Simulation summary

(110)-oriented TaYN2O surface (space group Pmc21), 12.5 Å film by r2SCAN+D3(BJ) => calculated band gap 2.7 eV [measured: bulk TaYN2O (alloy, Pnma): band gap 2.1 eV (diffuse reflectance)]
Ti7P3 (space group P63mc), on the lattice of Sc7P3 by HSEsol => calculated band gap 0.0 eV
In2BaAs (space group P4mm) by r2SCAN+rVV10 => calculated band gap 0.0 eV
CaMnC (space group P4/nmm) by HSE => calculated band gap 0.0 eV
NiSO4·H2O (space group C2/c) by HSE => calculated band gap 5.4 eV
SnAg4Mg2 (space group Immm) by r²SCAN => calculated band gap 0.0 eV
Ba2Ta6O15(TeO3)2 (space group C2/m) by HSE => calculated band gap 4.4 eV
Rh2ReTi3 (space group P4/mmm) by r²SCAN => calculated band gap 0.0 eV
rock-salt vanadium monoxide (space group Fm-3m) by r2SCAN0 => calculated band gap 4.7 eV
Nb2UO6 (space group C2/m) by HSE => calculated band gap 1.9 eV
PdRbCsSi2 (space group P3m1) by GGA-PBEsol => calculated band gap 0.4 eV
In2AlGaN4 (space group Pc) by r2SCAN+D3(BJ)-ATM => calculated band gap 1.6 eV
CdGe2Br6 (space group C2/m) by HSE => calculated band gap 3.2 eV
K3Ag2CdBr9 (space group P-3m1) by HSE => calculated band gap 0.0 eV
Pt3NiSc2Si4 (space group P-4m2) by r²SCAN => calculated band gap 0.0 eV
ZnNaRbTe2 (space group C2/c) by HSEsol => calculated band gap 2.5 eV
CuCPS (space group R3m) by mBEEF => calculated band gap 0.9 eV
HfS3 (space group P21/m), +3.6% shear strain between [100] and [010] by r2SCANh => calculated band gap 1.9 eV [measured: unstrained HfS3 (ZrSe3 type, P21/m): optical gap 1.95 eV (diffuse reflectance spectroscopy)]
(11-20)-oriented Co2RhLa6 surface (space group P-31m), 13.9 Å film by HSE => calculated band gap 0.0 eV
Ge3SiC4 (space group P-6m2) by WC => calculated band gap 1.5 eV
calcium monophosphide (space group P-62m) by HSE => calculated band gap 1.0 eV
hcp ruthenium (space group P63/mmc), +3% uniaxial strain along [11-20] by vdW-DF3-opt2 => calculated band gap 0.0 eV [measured: unstrained Ru (P63/mmc): band gap 0 eV (a metal, no gap)]
Pb3SiO8 (space group R-3) by optB86b-vdW (remark: doubtful: the gap is so narrow that the bands may be crossed or inverted) => calculated band gap 0.1 eV
TiZrHfBa3O9 (space group P3m1), +2% biaxial strain in the (0001) plane by GGA-PBEsol => calculated band gap 2.4 eV
(11-20)-oriented NiInO3 surface (space group R3c), 5.2 Å film by HSE => calculated band gap 1.7 eV
Mo3Cr4 (space group C2/m), +2.25% biaxial strain in the (001) plane by M06-SX => calculated band gap 0.0 eV
lanthanum stannate (space group Fd-3m), +1.5% uniaxial strain along [110] by HSE => calculated band gap 4.4 eV [measured: unstrained La2Sn2O7 (pyrochlore, Fd-3m): band gap 4.3 eV]
Ga3Al2BAs6 (space group P3m1) by HISS => calculated band gap 1.1 eV
UGeSe (space group I4/mmm) by HSE => calculated band gap 0.0 eV
ZrSi5C4Ge2 (space group P3m1) by HSE12s => calculated band gap 0.0 eV
1T-TiTe2 (space group P-3m1) by HSE06, corrected for spin-orbit coupling => calculated band gap 0.0 eV [measured: band gap 0 eV (metallic, no gap)]
SiC (space group Imm2), +3% biaxial strain in the (001) plane, other dimensions held by GLLB-SC => calculated band gap 0.7 eV [measured: unstrained SiC (α (wurtzite), P63mc): band gap 3.3 eV (indirect)]